Y<sub>2</sub>RhIr<sub>4</sub>Ge<sub>3</sub> (P-4m2) by r²SCAN => ħω_p (intraband, unscreened) 2.71 eV, lowest of the three principal unscreened plasma energies 1.92 eV, energy of the lowest plasmon mode 17.65 eV, absorptance averaged over the solar spectrum in the opaque limit 46 %, light transmittance τ<sub>v</sub> of a 10 nm layer 25 %, spectral width of the indefinite-permittivity range 0.00 eV
Ca<sub>3</sub>Ag<sub>3</sub>Al<sub>8</sub> (Immm) by r²SCAN => ħω_p (intraband, unscreened) 4.10 eV, lowest of the three principal unscreened plasma energies 3.77 eV, energy of the lowest plasmon mode 12.81 eV, localised surface plasmon Q factor (−ε<sub>1</sub>/ε<sub>2</sub>) for 633 nm light 0.13, absorptance averaged over the solar spectrum in the opaque limit 38 %, light transmittance τ<sub>v</sub> of a 10 nm layer 18 %
Y<sub>4</sub>ZnS<sub>3</sub> (I4/mmm) by r²SCAN => ħω_p (intraband, unscreened) 2.53 eV, lowest of the three principal unscreened plasma energies 2.42 eV, energy of the lowest plasmon mode 12.62 eV, localised surface plasmon Q factor (−ε<sub>1</sub>/ε<sub>2</sub>) for 633 nm light 0.10, absorptance averaged over the solar spectrum in the opaque limit 53 %, light transmittance τ<sub>v</sub> of a 10 nm layer 45 %
LaAu<sub>3</sub>Sn (Cmcm) by r²SCAN => ħω_p (intraband, unscreened) 4.91 eV, lowest of the three principal unscreened plasma energies 3.70 eV, energy of the lowest plasmon mode 11.60 eV, localised surface plasmon Q factor (−ε<sub>1</sub>/ε<sub>2</sub>) for 633 nm light 0.46, absorptance averaged over the solar spectrum in the opaque limit 33 %, light transmittance τ<sub>v</sub> of a 10 nm layer 27 %
Cs<sub>2</sub>NaCdF<sub>6</sub> (Fm-3m) by r²SCAN => ħω_p (intraband, unscreened) 0.68 eV, energy of the lowest plasmon mode 0.56 eV, energy width of the transparent range above the plasmon 0.21 eV, absorptance averaged over the solar spectrum in the opaque limit 87 %, light transmittance τ<sub>v</sub> of a 10 nm layer 77 %, average interband ε₂ between 800 and 2500 nm 1.3
ScZr<sub>3</sub>C<sub>2</sub> (P-3m1) by r²SCAN => ħω_p (intraband, unscreened) 2.38 eV, lowest of the three principal unscreened plasma energies 2.30 eV, energy of the lowest plasmon mode 15.61 eV, absorptance averaged over the solar spectrum in the opaque limit 53 %, light transmittance τ<sub>v</sub> of a 10 nm layer 50 %, spectral width of the indefinite-permittivity range 0.00 eV
Pt<sub>5</sub>GeAs (P4/mmm) by r²SCAN => ħω_p (intraband, unscreened) 3.71 eV, lowest of the three principal unscreened plasma energies 3.26 eV, energy of the lowest plasmon mode 15.05 eV, absorptance averaged over the solar spectrum in the opaque limit 40 %, light transmittance τ<sub>v</sub> of a 10 nm layer 11 %, spectral width of the indefinite-permittivity range 0.00 eV
ScW<sub>2</sub>Al<sub>4</sub> (I4/mmm) by r²SCAN => ħω_p (intraband, unscreened) 4.01 eV, lowest of the three principal unscreened plasma energies 3.37 eV, energy of the lowest plasmon mode 17.77 eV, absorptance averaged over the solar spectrum in the opaque limit 45 %, light transmittance τ<sub>v</sub> of a 10 nm layer 29 %, spectral width of the indefinite-permittivity range 0.00 eV
Pd<sub>5</sub>Zn<sub>2</sub>In (I4/mmm) by r²SCAN => ħω_p (intraband, unscreened) 5.38 eV, lowest of the three principal unscreened plasma energies 5.19 eV, localised surface plasmon Q factor (−ε<sub>1</sub>/ε<sub>2</sub>) for 633 nm light 0.46, absorptance averaged over the solar spectrum in the opaque limit 35 %, light transmittance τ<sub>v</sub> of a 10 nm layer 26 %, spectral width of the indefinite-permittivity range 0.00 eV
CaZrZn<sub>2</sub> (P4/mmm) by r²SCAN => ħω_p (intraband, unscreened) 3.69 eV, lowest of the three principal unscreened plasma energies 2.33 eV, energy of the lowest plasmon mode 13.24 eV, absorptance averaged over the solar spectrum in the opaque limit 47 %, light transmittance τ<sub>v</sub> of a 10 nm layer 25 %, spectral width of the indefinite-permittivity range 0.05 eV
Ca<sub>2</sub>Pt<sub>3</sub>GeSi<sub>4</sub> (P-4m2) by r²SCAN => ħω_p (intraband, unscreened) 4.90 eV, lowest of the three principal unscreened plasma energies 2.43 eV, energy of the lowest plasmon mode 17.26 eV, localised surface plasmon Q factor (−ε<sub>1</sub>/ε<sub>2</sub>) for 633 nm light 0.32, absorptance averaged over the solar spectrum in the opaque limit 38 %, light transmittance τ<sub>v</sub> of a 10 nm layer 31 %
Fe (R-3m) by r²SCAN => ħω_p (intraband, unscreened) 6.56 eV, lowest of the three principal unscreened plasma energies 6.33 eV, localised surface plasmon Q factor (−ε<sub>1</sub>/ε<sub>2</sub>) for 633 nm light 0.18, absorptance averaged over the solar spectrum in the opaque limit 35 %, light transmittance τ<sub>v</sub> of a 10 nm layer 23 %, spectral width of the indefinite-permittivity range 0.00 eV; vs measured: Fe (Im-3m): plasma energy 4.09 eV (Drude fit by eye to infrared optical constants)
Ag<sub>4</sub>Au<sub>3</sub>Sn<sub>2</sub> (C2/m) by r²SCAN => ħω_p (intraband, unscreened) 6.31 eV, lowest of the three principal unscreened plasma energies 5.69 eV, localised surface plasmon Q factor (−ε<sub>1</sub>/ε<sub>2</sub>) for 633 nm light 1.5, absorptance averaged over the solar spectrum in the opaque limit 21 %, light transmittance τ<sub>v</sub> of a 10 nm layer 28 %, spectral width of the indefinite-permittivity range 0.00 eV
ScPtAu<sub>2</sub> (I4/mmm) by r²SCAN => ħω_p (intraband, unscreened) 4.83 eV, lowest of the three principal unscreened plasma energies 4.69 eV, absorptance averaged over the solar spectrum in the opaque limit 49 %, light transmittance τ<sub>v</sub> of a 10 nm layer 19 %, spectral width of the indefinite-permittivity range 0.00 eV, average interband ε₂ between 800 and 2500 nm 9.5
Sr<sub>2</sub>InGa<sub>2</sub> (C2/m) by r²SCAN => ħω_p (intraband, unscreened) 2.63 eV, lowest of the three principal unscreened plasma energies 1.88 eV, energy of the lowest plasmon mode 11.27 eV, absorptance averaged over the solar spectrum in the opaque limit 46 %, light transmittance τ<sub>v</sub> of a 10 nm layer 21 %, spectral width of the indefinite-permittivity range 0.00 eV
CuAuSn2Se4 (Fmm2) by r2SCAN+rVV10 => ħω_p (intraband, unscreened) 2.73 eV, lowest of the three principal unscreened plasma energies 1.91 eV, energy of the lowest plasmon mode 15.92 eV, absorptance averaged over the solar spectrum in the opaque limit 57 %, light transmittance τ<sub>v</sub> of a 10 nm layer 42 %, spectral width of the indefinite-permittivity range 0.70 eV
NbMoCo6 (P-6m2) by r²SCAN => ħω_p (intraband, unscreened) 3.27 eV, lowest of the three principal unscreened plasma energies 3.13 eV, energy of the lowest plasmon mode 10.20 eV, absorptance averaged over the solar spectrum in the opaque limit 35 %, light transmittance τ<sub>v</sub> of a 10 nm layer 7 %, spectral width of the indefinite-permittivity range 0.00 eV
V<sub>4</sub>P<sub>2</sub>N (Pbam) by r²SCAN => ħω_p (intraband, unscreened) 2.68 eV, lowest of the three principal unscreened plasma energies 2.58 eV, energy of the lowest plasmon mode 21.47 eV, localised surface plasmon Q factor (−ε<sub>1</sub>/ε<sub>2</sub>) for 633 nm light 0.04, absorptance averaged over the solar spectrum in the opaque limit 40 %, light transmittance τ<sub>v</sub> of a 10 nm layer 20 %
YScIr<sub>2</sub> (Fm-3m) by r²SCAN => ħω_p (intraband, unscreened) 4.10 eV, energy of the lowest plasmon mode 12.59 eV, localised surface plasmon Q factor (−ε<sub>1</sub>/ε<sub>2</sub>) for 633 nm light 0.91, absorptance averaged over the solar spectrum in the opaque limit 36 %, light transmittance τ<sub>v</sub> of a 10 nm layer 46 %, average interband ε₂ between 800 and 2500 nm 58
Ag<sub>6</sub>Ga<sub>2</sub>Al (P-1) by r²SCAN => ħω_p (intraband, unscreened) 6.92 eV, lowest of the three principal unscreened plasma energies 6.20 eV, energy of the lowest plasmon mode 9.51 eV, localised surface plasmon Q factor (−ε<sub>1</sub>/ε<sub>2</sub>) for 633 nm light 0.91, absorptance averaged over the solar spectrum in the opaque limit 22 %, light transmittance τ<sub>v</sub> of a 10 nm layer 21 %
Ca<sub>2</sub>RhPt<sub>4</sub>Ge<sub>3</sub> (P-4m2) by r²SCAN => ħω_p (intraband, unscreened) 3.19 eV, lowest of the three principal unscreened plasma energies 2.02 eV, energy of the lowest plasmon mode 14.79 eV, localised surface plasmon Q factor (−ε<sub>1</sub>/ε<sub>2</sub>) for 633 nm light 0.42, absorptance averaged over the solar spectrum in the opaque limit 40 %, light transmittance τ<sub>v</sub> of a 10 nm layer 30 %
Ni<sub>3</sub>Te<sub>2</sub> (P2<sub>1</sub>/m) by r²SCAN => ħω_p (intraband, unscreened) 3.16 eV, lowest of the three principal unscreened plasma energies 2.49 eV, localised surface plasmon Q factor (−ε<sub>1</sub>/ε<sub>2</sub>) for 633 nm light 0.48, absorptance averaged over the solar spectrum in the opaque limit 43 %, light transmittance τ<sub>v</sub> of a 10 nm layer 43 %, average interband ε₂ between 800 and 2500 nm 35
Mg<sub>3</sub>AuAl<sub>3</sub>Ge<sub>2</sub> (P-62m) by r²SCAN => ħω_p (intraband, unscreened) 3.39 eV, lowest of the three principal unscreened plasma energies 3.30 eV, energy of the lowest plasmon mode 15.42 eV, absorptance averaged over the solar spectrum in the opaque limit 44 %, light transmittance τ<sub>v</sub> of a 10 nm layer 11 %, spectral width of the indefinite-permittivity range 0.00 eV
In<sub>3</sub>Te<sub>2</sub>Se (I4/mmm) by r2SCAN+rVV10 => ħω_p (intraband, unscreened) 6.13 eV, lowest of the three principal unscreened plasma energies 5.98 eV, energy of the lowest plasmon mode 1.72 eV, energy width of the transparent range above the plasmon 0.06 eV, absorptance averaged over the solar spectrum in the opaque limit 39 %, light transmittance τ<sub>v</sub> of a 10 nm layer 44 %